Simulation summary

Compound, Symmetry, System, Theory, Remark, Result, experiment
Cu1 Ge1 Ni1 Rh1, F-43m, -, DFT-r2SCAN, -, DOS(EF) 0.65 per eV per atom, -
Ag1 Br4 Co1 Tl1, I-4, -, r2SCAN+U+rVV10, -, Co-projected spin moment magnitude from a calculation with spin-orbit coupling 2.62 μ_B; total spin moment (SOC included) 3.00 μB per formula unit, -
SnSiC, I-4m2, -, PET-OMat-S (machine-learned potential), -, formation energy per atom 0.59 eV atom⁻¹, -
Cr1 H5 Na2, Pnma, -, DFT-r2SCAN, -, volume 10.6 Å3/atom, -
Ga1 In1 Mn1 O4, Imma, -, r2SCAN+U, -, 4s orbital population per Ga atom (occupied states) 0.5; DOS-weighted average of E − E_VBM over occupied Ga 4s states -7.21 eV; 4p orbital population per Ga atom (occupied states) 0.8; DOS-weighted average of E − E_VBM over occupied Ga 4p states -5.01 eV; 2p orbital population per O atom (occupied states) 5.0; DOS-weighted average of E − E_VBM over occupied O 2p states -3.98 eV, -
Au9 Mn1 Pd2, P4/mmm, -, DFT-r2SCAN, -, Fermi-level density of states g(EF) in the presence of SOC 0.33 per eV per atom, -
Sr2Ag2F7, C2/m, -, r2SCAN shifted to the HSE06 gap, -, energy at which direct absorption first reaches 10 per micrometre 1.36 eV, -
a-Cu74Y26 (at.%), -, -, DFT-r2SCAN, a learned potential made the glass, electrical resistivity at 300 K from the Kubo-Greenwood formula 115 uOhm cm, -
Ga1 Sn1 Ti4, P-6m2, +0.5% biaxial strain in the (0001) plane, PET-MAD-S 1.6 (machine-learned potential), -, volume 17.3 Å3/atom, -
Ba1 Cu3 In1 S4, Ama2, electrons in the conduction band, r2SCAN with spin–orbit coupling, -, peak thermoelectric power factor per relaxation time at 300 K 2.0 ×10¹⁰ W/(m K² s); peak thermoelectric power factor per relaxation time at 600 K 5.4 ×10¹⁰ W/(m K² s); peak thermoelectric power factor per relaxation time at 900 K 9.3 ×10¹⁰ W/(m K² s), -
La2 Rh3 Sn5, Ibam, -, DFT-r2SCAN, -, volume 22.8 Å3/atom, volume 22.12 Å³/atom (diffraction)
Ag2 V1, Cmcm, -, DFT-PBEsol, doubtful, volume 16.0 Å3/atom, -